Computed values

At the r2SCAN level, SrAgGa6 in P4/mmm shows an absorption of a small sphere in water (400 to 700 nm) of 12 μm²/μm³ and an absorption of a small sphere in water (700 to 1350 nm) of 4.3 μm²/μm³. According to r2SCAN, IrTc3 in P63/mmc, no. 194 has a plasma frequency of 6.36 eV, a rms Fermi velocity of 4.73 ×10⁵ m/s, a resistivity times mean free path of 6.53 ×10⁻¹⁶ Ω m², a lowest plasma frequency of 5.70 eV, a highest plasma frequency of 7.49 eV and a resistivity times mean free path along best axis of 4.50 ×10⁻¹⁶ Ω m². According to HSE06, ordered Ti0.5Zr0.5O2 in Pmc21, no. 26 (lattice parameters set to TiGeO4 values) has a theoretical smallest direct gap of 4.954 eV. Experimentally, unstrained Ti0.5Zr0.5O2 (alloy, Pbcn) has a band gap of 3.65 eV (diffuse reflectance at room temperature). According to r²SCAN+rVV10, NiPS3 in C2/m, no. 12 has a percent change of axes for 1 percent of volume (a) of 0.13, a percent change of axes for 1 percent of volume (b) of 0.13 and a percent change of axes for 1 percent of volume (c) of 0.70. According to r2SCAN, the (010) surface of DyTaO4 in P2/c (on: cation) has an adsorption energy of H2O on a metal or metalloid ion of -1.04 eV, an adsorption energy of NH3 on a metal or metalloid ion of -0.99 eV and an adsorption energy of H2O on a metal or metalloid ion less that of NH3 of -0.05 eV. According to r2SCAN, Al3AuPtNiZr3 in P-6, no. 174 has a reflectance (450 nm) of 51 %, a reflectance (550 nm) of 54 %, a reflectance (633 nm) of 55 % and a reflectance (650 nm) of 55 %. According to HSE06, tetragonal IrV (+5.4% [110]/[001] shear strain) has a density of states within about 0.2 eV of the Fermi level of 0.767 states/eV per atom, a mean Fermi velocity of 5.846 10⁵ m/s, an energy relative to the unstrained cell of 20.49 meV/atom and a shear stress of 9.088 GPa. According to r2SCAN, the (100) surface of Rh5Si3 in Pbam has a surface energy of 1.98 J/m2. At the PBEsol level, Ga5NiEr in P4/mmm, no. 123 (lattice parameters set to ScNiGa5 values) shows a mean distance to the nearest neighbour of 2.546 Å and a mean distance from the Er site to its 14 nearest neighbours of 2.923 Å. At the r2SCAN level, Ga3Nb2Zr4C3 in C2/c, no. 15 shows a nearest neighbours (Nb–C) of 2.17 Å, a nearest neighbours (Zr–C) of 2.30 Å and a nearest neighbours (Ga–Ga) of 2.82 Å. According to PET-OMAD-S (machine-learned potential), Sc2RuIn in P4/mmm (at 6 GPa) has a volume of 17.7 Å³/atom. Experimentally, Sc2RuIn (P4/mmm) at ambient pressure has a volume of 19.23 Å³/atom (293 K, diffraction). According to r²SCAN + spin-orbit coupling, SrO in P63/mmc, no. 194 has a valence spin splitting of 0.00 meV, a valence spin splitting coefficient α of 0.00 eV Å, a conduction spin splitting of 0.00 meV and a conduction spin splitting coefficient α of 0.00 eV Å. According to HSEsol, AlB3P2As2 in P3m1, no. 156 ((0001) plane strained biaxially by +2%) has a volume of 14.8 Å³/atom. According to HSE06 with r²SCAN's spin-orbit shift, PtTe2 on WSSe has a theoretical lower sheet's gap of 1.90 eV and a theoretical upper sheet's gap of 0.646 eV. At the HSE06 level, γ-NaAsSe2 shows a theoretical least direct gap of 1.80 eV and a theoretical band gap with spin-orbit coupling of 1.76 eV. When it is measured, the band gap is 1.75 eV (powder, optical absorption edge). According to r²SCAN+rVV10, BeSiN2(010)/AlN(10-10) has a work of separation of 2.61 J/m², a shortest distance across of 1.81 Å and an interface dipole of 0.873 eV. At the r2SCAN level, Ruddlesden–Popper TiLaKO4 (calculated at 300 K) shows a frequency below which heat is carried (50%) of 67 cm-1 and a frequency below which heat is carried (90%) of 374 cm-1. At the HSE06 + spin-orbit coupling level, negative charge carriers (e⁻) in Sr2P2S6 in P21/c, no. 14 shows a highest power factor over relaxation time (with a coefficient of at least 100 microvolt per K, 300 K) of 10 ×10¹⁰ W/(m K² s). According to r2SCAN, Lu3HfPt4Sn4 in P-43m has a volume of 22.7 Å³/atom. At the r²SCAN+rVV10 level, ZrUCsTe5 in Pmma, no. 51 shows a shear modulus of 14.3 GPa, a Young's modulus of 36.0 GPa, a Poisson ratio of 0.26, a density of 6.53 g/cm³, a hydrostatic bulk modulus of 23.6 GPa and a universal anisotropy index of 1.1. According to r2SCAN, Ni3Y2Ge4 in Cmce, no. 64 has a colour CIELAB (L*) of 76, a colour CIELAB (a*) of 4, a colour CIELAB (b*) of 4 and a colour CIELAB (C*) of 6. According to r2SCAN, Sn2La4P in C2/m, no. 12 has an elastic constant (C44) of 40.1 GPa, an elastic constant (C55) of 25.7 GPa, an elastic constant (C66) of 39.0 GPa, an elastic constant (C15) of 4.1 GPa, an elastic constant (C25) of 0.9 GPa and an elastic constant (C35) of -2.6 GPa. According to r2SCAN, AgPt5Si in P4/mmm, no. 123 has a states at the Fermi level per eV per atom of its element (Pt 5d) of 0.74, a states at the Fermi level per eV per atom of its element (Ag 4d) of 0.24 and a states at the Fermi level per eV per atom of its element (Si 3p) of 0.34. According to r²SCAN+rVV10, gray As in R-3m, no. 166 has a highest phonon frequency of 268 cm-1, a mean phonon frequency of 152 cm-1, a Debye temperature of the mean phonon frequency of 291 K, a widest phonon gap of 34 cm-1, a zero point energy of 28.2 meV/atom and an isochoric specific heat at 298 K of 0.316 J/(g K). Experimentally, it has a Debye temperature of 285 K (rhombohedral, mean value). At the HSE06 + spin-orbit coupling level, negative charge carriers (e⁻) in ordered Cd0.5Zn0.5Te in Cm, no. 8 shows a highest power factor over relaxation time (300 K) of 1.3 ×10¹⁰ W/(m K² s), a highest power factor over relaxation time (600 K) of 3.6 ×10¹⁰ W/(m K² s) and a highest power factor over relaxation time (900 K) of 8.7 ×10¹⁰ W/(m K² s). At the r²SCAN+rVV10 level, amorphous LaAlO3 (remark: a learned potential made the glass) shows a density of 4.96 g/cm³. According to r2SCAN, the CuCo2Ge2(013) surface in Pmma, no. 51 has a surface energy of 1.54 J/m2. At the r2SCAN level, Sn5InMn6Tm in P-6m2, no. 187 shows a volume of 19.3 Å³/atom. At the r2SCAN level, anti-NiAs-type NbN ((11-20) plane strained biaxially by +0.5%) shows a volume of 10.7 Å³/atom. Experiment gives unstrained NbN (P63/mmc) a volume of 10.55 Å³/atom (diffraction). According to HSE06 + spin-orbit coupling, negative charge carriers (e⁻) in NiP2Se6 in C2, no. 5 has a Seebeck coefficient at 300 K (doping 1e+18 per cm³) of -604 μV/K, a Seebeck coefficient at 300 K (doping 1e+19 per cm³) of -407 μV/K, a Seebeck coefficient at 300 K (doping 1e+20 per cm³) of -221 μV/K and a Seebeck coefficient at 300 K (doping 1e+21 per cm³) of -75 μV/K. At the r2SCAN level, GaZnAu2Cu in P21/m, no. 11 shows a states at the Fermi level of 0.23 per eV per atom. At the PBEsol level, As4O2S2TeSe in Cm shows a mean electron mass of 0.32 m_e.